Compound & Symmetry & System & experimental value & Theory & Calculated bandgap energy [eV] \\
\hline
gallium sesquisulfide & R$\bar{3}$m & at 4.5 GPa & Ga2S3 (monoclinic, Cc) at ambient pressure: band gap 3.05 eV (single crystal, 300 K, thermoreflectance) & HSE06+D3(BJ) & 0.56 \\